First-principles data

## Br6 Hg1 In1 U1 (space group P-31c, No. 163)
r2SCAN+U results
mean atomic volume: 42.6 Å³/atom

## Al1 Cu1 Nb1 Ni1 (space group F-43m, No. 216)
r²SCAN results
mean atomic volume: 13.5 Å³/atom

## Mg2 Pd13 (space group P-1, No. 2)
r²SCAN results
mean atomic volume: 15.1 Å³/atom

## Ag1 Al3 Sc4 (space group Pmmm, No. 47)
r²SCAN results
mean atomic volume: 19.5 Å³/atom

## Co1 O1 (space group Cmc2$_1$, No. 36)
SevenNet-l3i5 (machine-learned potential) results
remark: doubtful: it relaxed to a cell whose proportions differ from the given one's by over 8%
mean atomic volume: 12.2 Å³/atom
expt.: Co1 O1 (Fm-3m): volume = 9.65 Å³/atom (diffraction)

## Mo5RhAl2 (space group P-4m2)
PBEsol results
mean atomic volume: 14.8 Å³/atom

## Al4 Ni1 Rh1 Ru2 (space group Pmm2, No. 25), -2% uniaxial strain along [100]
r2SCAN+SOC results
mean atomic volume: 12.8 Å³/atom

## Ga1 Ru1 V6 (space group Pm-3, No. 200)
r²SCAN results
mean atomic volume: 13.3 Å³/atom

## ZrAu (space group P4mm)
r²SCAN results
mean atomic volume: 20.0 Å³/atom

## K2 Np1 Se4 Sr1 (space group P2/m, No. 10)
r2SCAN+rVV10 results
mean atomic volume: 30.7 Å³/atom

## N4 Ti6 Zn1 (space group Cmcm, No. 63)
r²SCAN results
mean atomic volume: 11.2 Å³/atom

## Ag4Zn2Al5 (space group C2/m)
r²SCAN results
mean atomic volume: 16.5 Å³/atom

## Rb2 Te4 U1 Y1 (space group P2/m, No. 10)
r2SCAN+rVV10 results
mean atomic volume: 38.0 Å³/atom

## TiWAl (space group P63/mmc)
r²SCAN results
mean atomic volume: 15.5 Å³/atom

## Bi2MoO6 (space group Pca21)
r²SCAN results
mean atomic volume: 13.9 Å³/atom
expt.: volume = 13.62 Å³/atom (diffraction)

## MgLaZnIn2 (space group I-4m2)
r²SCAN results
mean atomic volume: 24.7 Å³/atom

## Br4 I2 Zr3 (space group P3m1, No. 156)
r2SCAN+rVV10 results
mean atomic volume: 27.5 Å³/atom

## Ga2 O4 Pb1 (space group Ama2, No. 40)
HSE06 results
mean atomic volume: 15.2 Å³/atom
expt.: volume = 15.07 Å³/atom (diffraction)

## Ag1 Ni1 Si2 Zr1 (space group I-4m2, No. 119)
r²SCAN results
mean atomic volume: 15.2 Å³/atom

## Pr1 Ru2 Si2 (space group I4/mmm, No. 139)
r²SCAN results
mean atomic volume: 17.5 Å³/atom

## Al2 Ca1 Ge2 O8 (space group P-3, No. 147)
r2SCAN+D3(BJ)-ATM results
mean atomic volume: 13.6 Å³/atom

## N2 Sr1 Zr1 (space group R-3m, No. 166)
HSE06 results
mean atomic volume: 14.4 Å³/atom

## Au4 Cd1 Ni1 (space group P4/mmm, No. 123)
PBEsol results
mean atomic volume: 16.2 Å³/atom

## alpha-quartz SiO2 (space group P3221)
SevenNet-0 (machine-learned potential) results
mean atomic volume: 13.4 Å³/atom
expt.: volume = 12.57 Å³/atom (diffraction)